DFT results

We ran r2SCAN on MnNi₃ in I4/mmm, no. 139 and found that its cell volume per atom is 11.2 Å³ per atom. When MnNi3 (Pm-3m) is measured, the volume is 11.60 Å³/atom (diffraction).
We ran AM05 on SrFeBi₂O₆ in R3, no. 146 (120° spin spiral) (remark: doubtful: the gap is so narrow that the bands may be crossed or inverted) and found that its calculated E_gap is 0.04 eV.
We ran r2SCAN+rVV10 on LiBrO₄·3H₂O in P6₃mc, no. 186 and found that its c_v at 298 K is 1.07 J/(g K).
When Li8PuO6 in R-3 (at 300 K) is calculated with r2SCAN, the 50% quantile of the κ_L-weighted phonon frequency distribution is 57 cm-1 and the 90% quantile of the κ_L-weighted phonon frequency distribution is 162 cm-1.
We ran PET-OMat-S (machine-learned potential) on ScTi₃Sb₂P₂ in P3m1, no. 156 and found that its bulk modulus is 104 GPa.
When Ag₄BiP₁₀ in R3m, no. 160 is calculated with r2SCAN, the width of the hyperbolic region is 0.00 eV and the mean imaginary dielectric constant ε₂ due to interband transitions at wavelengths of 800 to 2500 nm is 7.6.
When NbV2Al in Fm-3m is calculated with r2SCAN, the elastic shear modulus is 84.4 GPa, the Young's modulus is 212 GPa, the negative ratio of transverse to axial strain is 0.25, the ρ is 5.94 g cm⁻³, the bulk modulus is 144 GPa and the universal elastic anisotropy index is 0.68.
We ran r2SCAN on Bi₂ScIrO₈ in Cmmm, no. 65 and found that its mean Ir spin moment together with the spin it induces in its surroundings is 1.37 μB.
When Li₆IrO₆ in R3̄, no. 148 is calculated with r2SCAN, the valence-band separation E_v1 − E_v2 within the VBM spin channel is 0.00 eV.
We ran HSE06 on PrSeCl in P4/nmm, no. 129 (at the lattice parameters of PrTeCl) and found that its maximum local spin moment is 1.916 μB.
When CsNaAu₂ in Pnma, no. 62 is calculated with r2SCAN, the size of the Na NMR quadrupolar coupling C_Q is 1.21 MHz and the Na NQR frequency ν_NQR (highest line) is 0.631 MHz.
When conduction electrons in Cs₂GeCl₆ in Fm3̄m, no. 225 is calculated with HSE06 + SOC, the highest power factor normalised by the relaxation time at 300 K is 3.1 ×10¹⁰ W/(m K² s), the highest power factor normalised by the relaxation time at 600 K is 8.2 ×10¹⁰ W/(m K² s) and the highest power factor normalised by the relaxation time at 900 K is 14 ×10¹⁰ W/(m K² s).
We ran HSE06 on Ge₂Br₃F in C2/m, no. 12 and found that its calculated E_gap is 3.27 eV.
We ran PBEsol+DMFT on NiMoH₆ in R3̄m, no. 166 and found that its largest long-lived d-shell local moment in the paramagnetic state is 0.307 μB, its largest instantaneous d-electron local moment is 1.808 μB and its quasiparticle mass renormalisation is 1.233.
We ran PET-MAD-S 1.6+D3(BJ) (machine-learned potential) on MgGa₂Te₄ in R3̄m, no. 166 and found that its formation enthalpy is -0.58 eV per atom.
When Ag₂ZnSiSSe₃ in Cm, no. 8 (biaxially strained by +2.4% in the (001) plane) is calculated with evGW0@r2SCAN, the calculated E_gap is 1.82 eV.
We ran LDA on CdZn₃Se₃Te in Pmm2, no. 25 and found that its hole effective mass (harmonic mean over directions) is 0.174 m₀, its Hill shear modulus is 25.22 GPa, its aggregate Young's modulus Y (VRH) is 66.74 GPa, its Hill-averaged Poisson ratio is 0.323 and its v_L (polycrystal) is 4.115 km/s.
We ran r2SCAN on CaVO₂(PO₄) in P2₁/c, no. 14 and found that its electron effective mass for density of states calculations is 13 m₀, its effective DOS N_c (T = 300 K) is 1.2e+21 cm⁻³, its ΔE to next CB is 0.00 eV, its hole effective mass m_h* is 4.6 m₀, its hole density-of-states effective mass is 4.8 m₀ and its effective density of states for holes at T = 300 K is 2.6e+20 cm⁻³.
When Sr₂InAlO₅ in Cmc2₁, no. 36 is calculated with HSE06, the electronic part of the relative permittivity (ε_el) is 3.41, the optical refractive index is 1.85, the linear birefringence is 0.064, the reflectance R (hν < E_g) is 0.088 and the electronic part of the polarisability (α_el) is 13.2 Å³ per formula unit.
We ran r2SCAN on InAl₃P₂As₂ in Amm2, no. 38 (uniaxially strained by +1.2% along [100]) and found that its energy relative to the unstrained structure is 1.163 meV/atom and its longitudinal stress in uniaxial tension (+) or compression (−) is 1.359 GPa.
We ran HSE06 on the (010) facet of CsSnFBr₂ in P2₁/m, no. 11 (6.6-Å-thick slab) (remark: doubtful: the cells may differ in a second way, such as a distortion that only some of them made, so their differences needn't come from the stated change) and found that its surface ionisation energy is 6.38 eV.
We ran r2SCAN on Ca₂Ni₄ZnAs₃ in P4̄m2, no. 115 and found that its ρλ along the worst axis is 20.9 ×10⁻¹⁶ Ω m².
We ran r2SCAN+rVV10 on the (110) facet of Ga₂SiSe in I4̄2d, no. 122 (6.0-Å-thick slab) and found that its surface electron affinity is 4.83 eV.
We ran r2SCAN on CuMn₃(PO₄)₄ in Pm, no. 6 and found that its minimum P–O interatomic distance is 1.50 Å, its minimum Mn–O interatomic distance is 1.85 Å and its minimum Cu–O interatomic distance is 1.87 Å.
We ran HSE06 + SOC on electrons in alpha-NaVO3 in C2/c (remark: The electrons are so heavy that they may hop rather than move in bands, which the calculation assumes) and found that its Seebeck coefficient S at T = 900 K and doping concentration 1e+18 cm⁻³ is -911 uV/K, its Seebeck coefficient S at T = 900 K and doping concentration 1e+19 cm⁻³ is -713 uV/K, its Seebeck coefficient S at T = 900 K and doping concentration 1e+20 cm⁻³ is -514 uV/K and its Seebeck coefficient S at T = 900 K and doping concentration 1e+21 cm⁻³ is -315 uV/K.
When VRh₃ in Pm3̄m, no. 221 (uniaxially strained by +0.75% along [111]) is calculated with HSE12, the D(E) averaged from about 0.2 eV below to about 0.2 eV above E_F is 0.340 states/eV per atom, the average Fermi velocity is 6.972 10⁵ m/s, the energy relative to the unstrained structure is 1.252 meV/atom and the longitudinal stress in uniaxial tension (+) or compression (−) is 4.056 GPa.
When the (010) facet of WIrRh in P2₁/m, no. 11 (4.3-Å-thick slab) is calculated with PBEsol, the workfunction is 5.09 eV.
We ran r2SCAN on NiAs-type TiSe in P6₃/mmc, no. 194 and found that its formation enthalpy is -1.25 eV per atom. Experiment gives TiSe (phase not stated) a formation enthalpy of -222 kJ/mol (298.15 K, provisional value, uncertainty 42 kJ/mol, phase homogeneity range uncertain, calorimetry).
We ran r2SCAN on Sc₂Pd₈Si in Immm, no. 71 and found that its cell volume per atom is 15.8 Å³ per atom.
We ran r2SCAN+rVV10 on a film of hexagonal Mg(0001) on cubic BaF₂(111) (remark: this method failed a lab check: work of separation) and found that its ideal work of separation is 0.353 J/m^2.
When CaAgScS₃ in Cmcm, no. 63 is calculated with r2SCAN, the electron effective mass for density of states calculations is 1.1 m₀, the effective DOS N_c (T = 300 K) is 2.8e+19 cm⁻³, the ΔE to next CB is 0.04 eV, the hole effective mass m_h* is 0.88 m₀, the hole density-of-states effective mass is 1.2 m₀ and the effective density of states for holes at T = 300 K is 3.2e+19 cm⁻³.
We ran r2SCAN+rVV10 on euclase (BeAlSiO₄(OH)) and found that its formation enthalpy is -2.83 eV per atom. In experiments on BeAlSiO4(OH) (P21/c), the formation enthalpy is -2533 kJ/mol (euclase, 298 K).